Q: What does r2SCAN give for orthorhombic PdSr in Cmcm?
A: The density is 5.94 g/cm³, the energy above competing phases is -13 meV/atom, the cohesive energy is 3.55 eV/atom and the states at Fermi level is 0.24 per eV per atom.

Q: What does PBE give for tetragonal PdBaF4 in I4/mcm?
A: The energy of formation is -2.58 eV per atom.

Q: What does PET-MAD-S 1.6 (machine-learned potential) give for hexagonal MoTa2N3 in P-6m2 (remark: without LO-TO splitting)?
A: The top optical phonon is 783 cm⁻¹.

Q: What does r2SCAN give for tetragonal MoTl4O5 in I4?
A: The density is 8.87 g/cm³, the energy above competing phases is 36 meV/atom and the cohesive energy is 4.15 eV/atom.

Q: What does r2SCAN give for tetragonal Al2Ba2KF11 in I4/mmm?
A: The energy of formation is -3.94 eV per atom.

Task: estimate the r²SCAN+rVV10 result for orthorhombic MgBaSiSe4 in Ama2.
Answer: density 4.17 g/cm³, energy above competing phases 10 meV/atom and cohesive energy 4.20 eV/atom

Task: estimate the optB88-vdW result for antifluorite Na2O (-2% uniaxial strain along [001]).
Answer: volume 13.9 Å³ per atom
When unstrained Na2O (Fm-3m) is measured, the volume is 14.25 Å³/atom (diffraction).

Task: estimate the PBEsol result for rock-salt PbSe in Fm-3m.
Answer: shear modulus (Hill average) 30.31 GPa, Young's modulus (Hill average) 76.56 GPa, elastic constant C11 138.5 GPa, elastic constant C12 11.54 GPa and elastic constant C44 17.54 GPa
Experimentally, PbSe (Fm-3m) has a shear modulus of 25.3 GPa (300 K, ultrasonic pulse-echo), a Young's modulus of 65.2 GPa (300 K, ultrasonic pulse-echo), a C11 of 123.7 GPa (300 K), a C12 of 19.3 GPa (rock salt, 298 K) and a C44 of 15.53 GPa (cubic, single crystal, 298 K).

Q: What does r2SCAN give for orthorhombic GaMoGe in Fdd2?
A: The density is 8.76 g/cm³, the energy above competing phases is 31 meV/atom, the cohesive energy is 4.25 eV/atom and the states at Fermi level is 0.59 per eV per atom.

Task: estimate the r2SCAN result for TbNbO4 in C2/m (remark: 4f levels left out).
Answer: computed band gap 4.05 eV

Q: What does PBEsol give for hexagonal Nb2MoZrN4 in P-6m2?
A: The lowest optical phonon at the zone centre (negative if imaginary) is 105.2 cm⁻¹, the resistivity from phonons at 300 K (in the basal plane) is 36.91 μΩ cm, the resistivity from phonons at 300 K (along c) is 235.7 μΩ cm, the electron-phonon coupling constant λ is 0.705 and the electrons' mean free path at 300 K is 3.001 nm.

Q: What does r2SCAN give for TaVWC2 in R3m (remark: without LO-TO splitting)?
A: The top optical phonon is 682 cm⁻¹.

Task: estimate the r²SCAN+U result for Ruddlesden-Popper Cr2Sr3O7.
Answer: density 5.41 g/cm³ and energy above competing phases 14 meV/atom

Q: What does r2SCAN give for trigonal Rh3Tc in P-3m1?
A: The volume is 13.8 Å³ per atom.

Q: What does HSE06 give for pyrochlore Ta2Cd2O7?
A: The computed least direct gap is 4.11 eV, the computed band gap with spin-orbit coupling is 3.64 eV, the density is 8.27 g/cm³ and the energy above competing phases is -24 meV/atom.
When Ta2Cd2O7 (Fd-3m) is measured, the band gap is 3.35 eV.

Task: estimate the PBEsol result for trigonal AlInNSb in P3m1 (remark: doubtful).
Answer: mean Fermi velocity 3.997 10⁵ m/s

Q: What does r2SCAN give for cubic B4AsN3 in P-43m?
A: The mean electron mass is 0.32 electron masses.

Q: What does r2SCAN give for hexagonal InZrScN in P-6m2?
A: The energy of formation is -1.31 eV per atom.

Q: What does r2SCAN give for monoclinic PbS2C2N2 in C2/c (gap: own, wavelength: 589, thickness: 500)?
A: The birefringence at 589 nm is 0.841 and the Abbe number is 8.2.

Task: estimate the HSE06 result for orthorhombic Mo3Se2S4 in Cmcm.
Answer: computed band gap 1.37 eV

Task: estimate the HSE06 result for orthorhombic GeOS in Cmc21.
Answer: computed band gap 4.07 eV

Q: What does r2SCAN give for tetragonal Cs4N9Br in P42/mmc?
A: The highest vibration at Γ, without the longitudinal shift is 2119 cm⁻¹, the strongest Raman line between 120 and 400 cm⁻¹ is 126 cm⁻¹, the scattering efficiency of the strongest Raman line between 120 and 400 cm⁻¹ is 338.3 10⁻⁹ per cm and steradian, the scattering efficiency of all the Raman lines between 120 and 400 cm⁻¹, longitudinal ones aside is 620.2 10⁻⁹ per cm and steradian and the share of the strongest Raman line between 120 and 400 cm⁻¹ in the spectrum's area is 29 %.

Task: estimate the MS2 result for full-Heusler InRh2Hf.
Answer: density of states within about 0.2 eV of the Fermi level 0.838 states/eV per atom and mean Fermi velocity 3.311 10⁵ m/s

Q: What does r²SCAN+rVV10 give for K3NbSe4 in Pnma?
A: The density is 3.43 g/cm³, the energy above competing phases is -99 meV/atom and the cohesive energy is 3.86 eV/atom.